First-principles data

As2Se3(010) [P21/c]/SrMg2Bi2(0001) [P-3m1] | r2SCAN+rVV10 with HSE06 band edges | valence band offset (film relative to the substrate) -1.72 eV | conduction band offset (film relative to the substrate) -0.32 eV
EuAl [Pmmn] | r2SCAN | computed bandgap energy 0.0 eV
BaMgSe2 [Pnma] | r2SCAN+rVV10 | Ba phonon band center 88 cm⁻¹ | Mg phonon band center 210 cm⁻¹ | Se phonon band center 124 cm⁻¹
Ti2SnS [R3m] | r2SCAN | main component Vzz of the EFG tensor at Sn -21.5 ×10²¹ V/m² | asymmetry parameter η of the Sn EFG tensor 0.00 | main component Vzz of the EFG tensor at S -0.39 ×10²¹ V/m² | asymmetry parameter η of the S EFG tensor 0.00 | absolute value of the nuclear quadrupole coupling constant of sulfur 0.659 MHz | highest ν_NQR(S) 0.329 MHz
AlLu3N2 [P63/mmc, hexagonal] | r2SCAN | E_f -1.4 eV atom⁻¹
Ni6EuS8 [R-3, rhombohedral] | r2SCAN | d ln μ/d ln V of the magnetic moment μ 0.24 | bulk modulus of elasticity 62.9 GPa
V2O9Se2 [P21/c, monoclinic] | r2SCAN+SOC | r2SCAN+SOC band gap 2.14 eV
RaFe2OS2 [Pmmn] | r2SCAN | a-axis hole effective mass 6.9 m₀ | b-axis hole mass mh,b 20 m₀ | c-axis hole mass mh,c 21 m₀
InLa3Te2 [Immm, orthorhombic] | r2SCAN+rVV10 | net spin moment 0.0 Bohr magnetons per atom
La5Sb2Te [P4/mmm, tetragonal] | r2SCAN | B0 55 GPa
Sr2Bi2O2Se3 [C2/m], at 4 GPa | r2SCAN | computed bandgap energy 1.3 eV
ordered WSe1.5S0.5 [P-6m2, hexagonal], for T = 600 K | r2SCAN+rVV10 | κL,a 38 W/(m·K) | lattice thermal conductivity along the b axis 38 W/(m·K) | lattice thermal conductivity along [001] 0.65 W/(m·K)
GaMoTa [I4mm, tetragonal] | r2SCAN | absolute value of the nuclear quadrupole coupling constant of molybdenum 4.84 MHz | highest ν_NQR(Mo) 1.45 MHz | main component Vzz of the EFG tensor at Ga -3.28 ×10²¹ V/m² | asymmetry parameter η of the Ga EFG tensor 0.00 | absolute value of the nuclear quadrupole coupling constant of gallium 13.6 MHz | highest ν_NQR(Ga) 6.79 MHz
InGaP2(100) [P-4m2] [zincblende (110)]/CaSnO3(001) [Pnma] junction | r2SCAN+rVV10 | work of separation 1.41 J/m2 | closest atomic contact across the interface 1.89 Å | interface dipole barrier 0.689 eV
Ba3SiO5 [I4/mcm] | r2SCAN | a 7.298 Å | unit cell dimension c 11.27 Å | density 5.752 g/cm³ | avg. NN distance rNN 2.116 Å | Ba–neighbour distance averaged over the 8 closest atoms 2.868 Å [experiment: a = 7.302, c = 11.218 Å (diffraction)]
VPd3/GaN(0001) | r2SCAN with HSE06 band edges (remark: this method failed its lab check) | n-type Schottky barrier height 1.15 eV | p-type Schottky barrier height 2.01 eV
IrCrSrO6 [P312, trigonal] | r2SCAN shifted to the HSE06 gap | computed blueshift of the absorption onset from the bandgap 0.04 eV | optical absorption edge at 10 μm⁻¹ (direct transitions only) 1.74 eV | ideal solar cell efficiency for a 0.5 μm thick absorber with direct absorption only 27.6 %
Zn23Pt8Ca [P4/mmm, tetragonal] | PBEsol | B0 142 GPa
L12 Pt3In [Pm-3m], +1.6% biaxial strain in the (111) plane, other dimensions held | PET-OMAD-S (machine-learned potential) | elastic strain energy 11.17 meV per atom | mean in-plane stress σ∥ (positive = tensile) 6.713 GPa
Ni4Ir3Zn [C2/m] | r2SCAN+SOC | magnetocrystalline anisotropy K 5.96 MJ/m³ | MAE 0.92 meV per magnetic atom | μ₀H_K 37 T | dimensionless magnetic hardness (κ) 6.79 | BH_max limit 32 kJ/m³ | net spin magnetization 0.40 T
YCu2ScTe4 [P2/m], electrons | r2SCAN+SOC (remark: The undoped crystal's own electrons and holes change the coefficient by 10 μV/K or more up to 10¹⁸ per cm³ at 300 K, up to 10¹⁹ at 600 K and up to 10²⁰ at 900 K, and the second set's often at heavier doping and lower temperature too. Those values, of which some even have their sign reversed, hang on the gap, and on giving electrons and holes the same relaxation time. r2SCAN usually makes a gap too narrow. HSE06 gives these bands a gap of 0.49 eV) | absolute Seebeck coefficient S(T = 600 K) at doping level N = 1e+18 cm⁻³ 16 μV K⁻¹ | absolute Seebeck coefficient S(T = 600 K) at doping level N = 1e+19 cm⁻³ -148 μV K⁻¹ | absolute Seebeck coefficient S(T = 600 K) at doping level N = 1e+20 cm⁻³ -133 μV K⁻¹ | absolute Seebeck coefficient S(T = 600 K) at doping level N = 1e+21 cm⁻³ -102 μV K⁻¹
ordered BaIn0.5Ga1.5 [Cm, monoclinic] | r2SCAN | elastic constant C44 33.2 GPa | elastic constant C55 18.9 GPa | elastic constant C66 34.1 GPa | elastic constant C15 8.3 GPa | elastic constant C25 -1.8 GPa | elastic constant C35 7.7 GPa
Gd2(C2O4)(HPO3)2·4H2O [P-1] | r2SCAN shifted to the HSE06 gap | 589 nm refractive index along an indicatrix axis inclined at 47° to b 1.57 | 589 nm refractive index along an indicatrix axis inclined at 43° to b 1.63 | refractive index at 589 nm at 37° to the c axis 1.67
PdO2 (palladium dioxide) [Pnnm, orthorhombic] | r2SCAN | average Bader charge of Pd 1.57 e | average Bader charge of O -0.78 e